{"formula": "zinc-blende BeTe", "experiment": "smallest direct gap = 4.1 eV (298 K), band gap = 2.7 eV (zincblende), density = 5.09 g/cm³ (zincblende, calculated density)", "xc": "HSE06+D3", "calculated minimum direct energy gap [eV]": 4.42, "calculated band gap with SOC [eV]": 2.21, "density ρ [g/cm3]": 5.33, "decomposition energy (negative if stable) [meV per atom]": -451}
{"formula": "tetragonal BeGeP2", "sg": "I-42d, no. 122", "xc": "HSE06+D3", "calculated minimum direct energy gap [eV]": 1.81, "calculated band gap with SOC [eV]": 1.48, "density ρ [g/cm3]": 3.56, "decomposition energy (negative if stable) [meV per atom]": -38}
{"formula": "monoclinic Na4(O2)3", "sg": "Cc, no. 9", "xc": "HSE", "calculated minimum direct energy gap [eV]": 0.28}
{"formula": "orthorhombic YbBr2", "sg": "Pbcn, no. 60", "xc": "HSE", "calculated minimum direct energy gap [eV]": 3.19, "calculated band gap with SOC [eV]": 2.57, "calculated minimum direct band gap with spin-orbit coupling [eV]": 2.57}
{"formula": "monoclinic Pb2Cu(AsO4)2", "sg": "C2/m, no. 12", "xc": "r2SCAN+U", "calculated minimum direct energy gap [eV]": 2.46, "calculated band gap with SOC [eV]": 2.33}
{"formula": "rhombohedral Sr3CdPtO6", "sg": "R-3c, no. 167", "xc": "HSE", "calculated minimum direct energy gap [eV]": 3.95, "calculated band gap with SOC [eV]": 3.66, "calculated minimum direct band gap with spin-orbit coupling [eV]": 3.72}
{"formula": "orthorhombic MgCrVS4", "sg": "Imma, no. 74", "xc": "HSE", "calculated minimum direct energy gap [eV]": 1.74}
{"formula": "pyrite-type SnO2", "sg": "Pa-3, no. 205", "experiment": "SnO2 (rutile, P42/mnm): band gap = 3.5 eV, band gap = 3.7 eV (0 K)", "xc": "HSE", "calculated minimum direct energy gap [eV]": 2.67, "calculated band gap with SOC [eV]": 2.57, "calculated minimum direct band gap with spin-orbit coupling [eV]": 2.67}
{"formula": "rhombohedral Sr3BiO6", "sg": "R-3, no. 148", "xc": "HSE", "calculated minimum direct energy gap [eV]": 0.47}
{"formula": "Y3Al5S12", "sg": "Ia-3d", "xc": "r²SCAN", "calculated minimum direct energy gap [eV]": 2.50}
{"formula": "orthorhombic BaAg2SnSe4", "sg": "I222, no. 23", "experiment": "band gap = 1.42 eV (298 K, diffuse reflectance)", "xc": "HSE", "calculated minimum direct energy gap [eV]": 1.12, "calculated band gap with SOC [eV]": 0.86, "calculated minimum direct band gap with spin-orbit coupling [eV]": 1.13}
{"formula": "rhombohedral TiSnCl6", "sg": "R3, no. 146", "xc": "HSE", "calculated minimum direct energy gap [eV]": 2.07}
{"formula": "orthorhombic AgIO2F2", "sg": "Cmcm, no. 63", "xc": "r2SCAN+rVV10", "calculated minimum direct energy gap [eV]": 3.05, "calculated band gap with SOC [eV]": 2.87}
{"formula": "hexagonal BaGeTeO6", "sg": "P-6c2, no. 188", "xc": "HSE", "calculated minimum direct energy gap [eV]": 5.26, "calculated band gap with SOC [eV]": 4.95, "calculated minimum direct band gap with spin-orbit coupling [eV]": 5.25}
{"formula": "monoclinic NaTmZnWO6", "sg": "P21, no. 4", "xc": "r2SCANh", "remark": "4f levels left out", "calculated minimum direct energy gap [eV]": 4.64}
{"formula": "monoclinic SrV2O5", "sg": "C2/c, no. 15", "xc": "r2SCAN+U", "calculated minimum direct energy gap [eV]": 0.82}